DFT results

At the r2SCAN+rVV10 level, RbPbI<sub>3</sub> (space group Cmcm) shows a volume per atom of 42.9 Å³/atom. At the PET-OMAD-S (machine-learned potential) level, TiCd (space group P4/nmm) shows a volume per atom of 18.2 Å³/atom. When it is measured, the volume is 18.88 Å³/atom (diffraction).